## FeNiPt2 in Pmmm
r2SCAN results
remark: metallic, and in good metals electrons carry most of the heat
B/G: 2.43
longitudinal wave velocity: 4.74 km/s
sound velocity vT (shear mode): 2.44 km/s
mean sound velocity vm: 2.73 km/s
Debye temperature θD: 342 K
amorphous limit of the lattice thermal conductivity: 0.94 W/mK

## thallium oxide (Tl₂O₃) in Ia3̄
r2SCAN results
B/G: 3.80
longitudinal wave velocity: 4.14 km/s
sound velocity vT (shear mode): 1.83 km/s
mean sound velocity vm: 2.06 km/s
Debye temperature θD: 249 K
amorphous limit of the lattice thermal conductivity: 0.72 W/mK

## K2LiCoH6 in P-3m1
r2SCAN results
B/G: 1.50
longitudinal wave velocity: 4.37 km/s
sound velocity vT (shear mode): 2.60 km/s
mean sound velocity vm: 2.88 km/s
Debye temperature θD: 368 K
amorphous limit of the lattice thermal conductivity: 0.98 W/mK

## hafnium rhodium silicide (HfRhSi) in Pnma
r2SCAN results
remark: metallic, and in good metals electrons carry most of the heat
B/G: 1.88
longitudinal wave velocity: 5.63 km/s
sound velocity vT (shear mode): 3.14 km/s
mean sound velocity vm: 3.49 km/s
Debye temperature θD: 416 K
amorphous limit of the lattice thermal conductivity: 1.1 W/mK

## strontium ruthenium oxide (SrRuO₃) in P6₃/mmc
r2SCAN results
B/G: 2.57
longitudinal wave velocity: 5.70 km/s
sound velocity vT (shear mode): 2.88 km/s
mean sound velocity vm: 3.23 km/s
Debye temperature θD: 413 K
amorphous limit of the lattice thermal conductivity: 1.2 W/mK
measured: SrRuO3 (Pnma): longitudinal speed of sound 6.312 km/s (polycrystal, 295 K, experimental column of Table IV), transverse speed of sound 3.083 km/s (polycrystal, 295 K, experimental column of Table IV), Debye temperature 413 K (polycrystal, calorimetric, T^3 term of the low-temperature specific heat)

## manganese titanium telluride (Mn₂TiTe₆) in C2/m
r2SCAN+rVV10 results
remark: metallic, and in good metals electrons carry most of the heat
B/G: 2.24
longitudinal wave velocity: 2.72 km/s
sound velocity vT (shear mode): 1.44 km/s
mean sound velocity vm: 1.61 km/s
Debye temperature θD: 159 K
amorphous limit of the lattice thermal conductivity: 0.34 W/mK

## Mg-Pd-Pt compound Mg₂Pd₉Pt in P4/mmm
r2SCAN results
remark: metallic, and in good metals electrons carry most of the heat
B/G: 3.07
longitudinal wave velocity: 4.60 km/s
sound velocity vT (shear mode): 2.19 km/s
mean sound velocity vm: 2.46 km/s
Debye temperature θD: 297 K
amorphous limit of the lattice thermal conductivity: 0.82 W/mK

## Ca-Mg-Al compound CaMg₉Al₃ in C2/m
r2SCAN results
remark: metallic, and in good metals electrons carry most of the heat
B/G: 1.66
longitudinal wave velocity: 6.44 km/s
sound velocity vT (shear mode): 3.72 km/s
mean sound velocity vm: 4.13 km/s
Debye temperature θD: 438 K
amorphous limit of the lattice thermal conductivity: 0.98 W/mK

## ScZr₃C₂Te₂ in P3m1
r2SCAN results
remark: metallic, and in good metals electrons carry most of the heat
B/G: 1.45
longitudinal wave velocity: 6.11 km/s
sound velocity vT (shear mode): 3.66 km/s
mean sound velocity vm: 4.05 km/s
Debye temperature θD: 459 K
amorphous limit of the lattice thermal conductivity: 1.1 W/mK

## TiNb4C4 in I4/m
r2SCAN results
remark: metallic, and in good metals electrons carry most of the heat
B/G: 1.53
longitudinal wave velocity: 7.87 km/s
sound velocity vT (shear mode): 4.65 km/s
mean sound velocity vm: 5.16 km/s
Debye temperature θD: 665 K
amorphous limit of the lattice thermal conductivity: 1.8 W/mK

## Ti₃Nb₃Ge₂Si in P6̄2m
r2SCAN results
remark: metallic, and in good metals electrons carry most of the heat
B/G: 1.92
longitudinal wave velocity: 6.57 km/s
sound velocity vT (shear mode): 3.64 km/s
mean sound velocity vm: 4.06 km/s
Debye temperature θD: 477 K
amorphous limit of the lattice thermal conductivity: 1.2 W/mK

## scandium copper telluride (Sc₆CuTe₂) in P6̄2m
r2SCAN results
remark: metallic, and in good metals electrons carry most of the heat
B/G: 1.59
longitudinal wave velocity: 5.32 km/s
sound velocity vT (shear mode): 3.11 km/s
mean sound velocity vm: 3.45 km/s
Debye temperature θD: 367 K
amorphous limit of the lattice thermal conductivity: 0.82 W/mK

## trigonal Te in P3121
r2SCAN+rVV10 results
B/G: 1.57
longitudinal wave velocity: 2.72 km/s
sound velocity vT (shear mode): 1.60 km/s
mean sound velocity vm: 1.77 km/s
Debye temperature θD: 162 K
amorphous limit of the lattice thermal conductivity: 0.31 W/mK
measured: longitudinal speed of sound 2610 m/s, or 2.61 km/s (hexagonal, 293 K), transverse speed of sound 1.41 km/s (polycrystal, 98% dense, ultrasonic pulse-echo), Debye temperature 153 K (low-temperature value)

## Ba₃TaAs₃O in Pnma
r2SCAN+rVV10 results
B/G: 2.48
longitudinal wave velocity: 3.44 km/s
sound velocity vT (shear mode): 1.76 km/s
mean sound velocity vm: 1.98 km/s
Debye temperature θD: 186 K
amorphous limit of the lattice thermal conductivity: 0.39 W/mK

## C8H10Cl2O4Pb2 in P21/c
r2SCAN+rVV10 results
B/G: 1.92
longitudinal wave velocity: 3.35 km/s
sound velocity vT (shear mode): 1.86 km/s
mean sound velocity vm: 2.07 km/s
Debye temperature θD: 278 K
amorphous limit of the lattice thermal conductivity: 0.80 W/mK

## lanthanum zinc ruthenium oxide (La₂ZnRuO₆) in R3̄
r2SCAN results
B/G: 2.89
longitudinal wave velocity: 5.91 km/s
sound velocity vT (shear mode): 2.88 km/s
mean sound velocity vm: 3.23 km/s
Debye temperature θD: 416 K
amorphous limit of the lattice thermal conductivity: 1.2 W/mK